- CNNbTa in No. 166, +1.2% strain applied along the [0001] axis: r2SCAN unit cell dimension a 3.139 Å, c-axis length 31.27 Å, density 11.20 g cm⁻³, average nearest-neighbor distance ⟨dNN⟩ 2.197 Å, smallest first-neighbour distance of tantalum 2.151 Å, largest Ta–ligand distance in the first coordination shell 2.303 Å
- FeSi-type AlPt: r2SCAN unit cell dimension a 4.878 Å, density 12.71 g cm⁻³, average nearest-neighbor distance ⟨dNN⟩ 2.603 Å, smallest first-neighbour distance of platinum 2.603 Å, largest Pt–ligand distance in the first coordination shell 2.625 Å; vs observed: a = 4.855 Å (B20), density = 12.8 g/cm³ (X-ray)
- Al2As5B2In in No. 160: r2SCAN unit cell dimension a 3.819 Å, c-axis length 48.08 Å, density 4.635 g cm⁻³, average nearest-neighbor distance ⟨dNN⟩ 2.263 Å
- double perovskite AlCa2O6Ta: PBE+D3 unit cell dimension a 5.364 Å, cell parameter along the b axis 5.438 Å, c-axis length 9.310 Å, beta 125.04 deg
- θ-TaN in P-6m2: r2SCAN unit cell dimension a 2.936 Å, c-axis length 2.885 Å, density 15.03 g cm⁻³, average nearest-neighbor distance ⟨dNN⟩ 2.226 Å, smallest first-neighbour distance of tantalum 2.226 Å, largest Ta–ligand distance in the first coordination shell 2.226 Å; vs observed: a = 2.938, c = 2.883 Å (diffraction); TaN (hexagonal, P-62m): density = 14.1 g/cm³ (directly measured, not X-ray density)
- gurimite (Ba3O8V2): vdW-DF2 unit cell dimension a 5.945 Å, c-axis length 21.727 Å; vs observed: a = 5.781, c = 21.289 Å (powder X-ray diffraction)
- AlBInSb3 in No. 44: r2SCAN unit cell dimension a 4.182 Å, cell parameter along the b axis 4.200 Å, c-axis length 18.57 Å
- Cs2PtF6 in Fm-3m: HSE06 unit cell dimension a 9.172 Å, density 4.948 g cm⁻³, average nearest-neighbor distance ⟨dNN⟩ 2.236 Å; vs observed: a = 9.055 Å (X-ray powder diffraction)
- Nb6Ti2Zr in No. 12: PBEsol unit cell dimension a 9.884 Å, cell parameter along the b axis 4.614 Å, c-axis length 7.188 Å, density 7.752 g cm⁻³, average nearest-neighbor distance ⟨dNN⟩ 2.770 Å, cell angle beta (conventional cell) 103.4 deg
- AgLaOSe in No. 129: HSE06 unit cell dimension a 4.132 Å, c-axis length 9.405 Å, density 7.070 g cm⁻³, average nearest-neighbor distance ⟨dNN⟩ 2.577 Å, shortest interatomic distance d_min 2.385 Å; vs observed: a = 4.125, c = 9.3 Å
- Co4Cu3Ni5 in No. 25, at 10 gigapascals: r2SCAN unit cell dimension a 3.388 Å, cell parameter along the b axis 3.518 Å, c-axis length 10.50 Å, density 9.549 g cm⁻³, average nearest-neighbor distance ⟨dNN⟩ 2.425 Å, smallest first-neighbour distance of cobalt 2.407 Å
- Ni7W6 in No. 166, (0001) in-plane biaxial strain of +1.5%: r2SCAN unit cell dimension a 4.794 Å, c-axis length 25.42 Å, density 14.90 g cm⁻³, average nearest-neighbor distance ⟨dNN⟩ 2.478 Å, smallest first-neighbour distance of nickel 2.380 Å, largest Ni–ligand distance in the first coordination shell 2.889 Å
- GaRhV6 in No. 200: r2SCAN unit cell dimension a 4.746 Å, density 7.428 g cm⁻³, average nearest-neighbor distance ⟨dNN⟩ 2.423 Å
- Pt3S5Se, two-dimensional crystal: PBEsol unit cell dimension a 3.561 Å, cell parameter along the b axis 18.51 Å, vertical height h between the lowest and highest atoms 2.617 Å
- Ba2Bi2Sn in No. 9, lanthanum incorporated on the barium sublattice (7-fold site), substituted fraction x = 1/12: r2SCAN unit cell dimension a 4.747 Å, cell parameter along the b axis 22.51 Å, c-axis length 7.502 Å, average distance from the impurity site to the 7 nearest atoms 3.492 Å, relative change in volume per atom -1.449 %
- marcasite-type FeSe2 in Pnnm: r2SCAN+D3 unit cell dimension a 4.758 Å, cell parameter along the b axis 5.731 Å, c-axis length 3.564 Å; vs observed: a = 4.8 Å (oP6, on the paper's own axes)